When unstrained NbN (cubic, Fm-3m) is measured, the resistivity is 58 μΩ cm. When unstrained NbN (phase not stated) is measured, the resistivity is 78 μΩ cm and the electron–phonon coupling constant is 0.95 (femtosecond pump-probe reflectivity). With GGA-PBEsol, we obtain for δ′-niobium nitride (-2% (0001) biaxial strain) a lowest zone-centre optic mode frequency (negative when imaginary) of 194.8 cm⁻¹, a ρ_ph(300 K) in the ab plane of 15.87 μΩ·cm, a phonon-limited resistivity along the c axis at 300 K of 13.01 μΩ·cm, a λ of 0.168 and a mean free path l_e of conduction electrons at 300 K of 17.08 nm. Calculations on PtMo₂Ti (P4₂/mmc) with GGA-PBEsol yield a lowest zone-centre optic mode frequency (negative when imaginary) of 58.91 cm⁻¹. Calculations on AuCu3-type Pt₃Y with GGA-PBEsol yield a lowest zone-centre optic mode frequency (negative when imaginary) of 124.0 cm⁻¹, a λ of 0.280 and a mean free path l_e of conduction electrons at 300 K of 10.76 nm. With PW91, we obtain for ordered Sc₀.₂₅Ga₀.₂₅Al₀.₅N (P4̄2m) (+2.4% (001) biaxial strain) a lowest zone-centre optic mode frequency (negative when imaginary) of 201.2 cm⁻¹. With PBE+D3, we obtain for Be (beryllium) (P6₃/mmc) (pressurized to 2.5 GPa) a lowest zone-centre optic mode frequency (negative when imaginary) of 487.3 cm⁻¹. With GGA-PBEsol, we obtain for ordered Al₀.₂₅Sc₀.₂₅In₀.₅N (I4̄m2) a lowest zone-centre optic mode frequency (negative when imaginary) of -164.0 cm⁻¹. With GGA-PBE, we obtain for MoP (molybdenum phosphide) (I4₁md) (constrained to the TaP lattice) a lowest zone-centre optic mode frequency (negative when imaginary) of 128.9 cm⁻¹. Calculations on Ru₃NbTi₂ (P4/mmm) with GGA-PBEsol yield a lowest zone-centre optic mode frequency (negative when imaginary) of 105.7 cm⁻¹. With r²SCAN, we obtain for Mo3Al5 (P4/mmm) a lowest zone-centre optic mode frequency (negative when imaginary) of 99.50 cm⁻¹. With r²SCAN, we obtain for AuLiGe (P6₃/mmc) a lowest zone-centre optic mode frequency (negative when imaginary) of -32.61 cm⁻¹. Calculations on fluorite-type platinum dialuminide (+4.5% (110) biaxial strain) with PET-OMAD-S (machine-learned potential) yield a lowest zone-centre optic mode frequency (negative when imaginary) of 210.2 cm⁻¹. With EAM (force field), we obtain for AlNi₃Pd₃Fe (P4̄m2) a lowest zone-centre optic mode frequency (negative when imaginary) of 101.2 cm⁻¹. With PET-MAD-S 1.6 (machine-learned potential), we obtain for Ni3Si (Pm-3m) (-1.6% uniaxial strain along [111]) a lowest zone-centre optic mode frequency (negative when imaginary) of 208.3 cm⁻¹. Calculations on Al₂RhTi (P4/mmm) with GGA-PBEsol yield a lowest zone-centre optic mode frequency (negative when imaginary) of 145.5 cm⁻¹, a ρ_ph(300 K) in the ab plane of 21.00 μΩ·cm, a phonon-limited resistivity along the c axis at 300 K of 34.67 μΩ·cm, a λ of 0.494 and a mean free path l_e of conduction electrons at 300 K of 5.369 nm. Calculations on SrAs₂O₆ (P3̄1m) with GGA-PBEsol yield a lowest zone-centre optic mode frequency (negative when imaginary) of 127.4 cm⁻¹, an isotropic average of the lattice thermal conductivity tensor at 300 K of 11.84 W m⁻¹ K⁻¹, a phonon thermal conductivity perpendicular to the c-axis at 300 K of 14.74 W m⁻¹ K⁻¹, a lattice thermal conductivity κ_L along c at 300 K of 6.022 W m⁻¹ K⁻¹ and a κ_l,avg (300 K, no isotope scattering) of 11.88 W m⁻¹ K⁻¹. When Y (P63/mmc) is measured, the resistivity is 35.5 μΩ cm (along c, 295 K, handbook value) and the electron–phonon coupling constant is 0.3 (α). Calculations on hcp yttrium with GGA-PBEsol yield a lowest zone-centre optic mode frequency (negative when imaginary) of 89.80 cm⁻¹, a phonon-limited resistivity along the c axis at 300 K of 32.59 μΩ·cm, a λ of 0.669 and a mean free path l_e of conduction electrons at 300 K of 2.167 nm.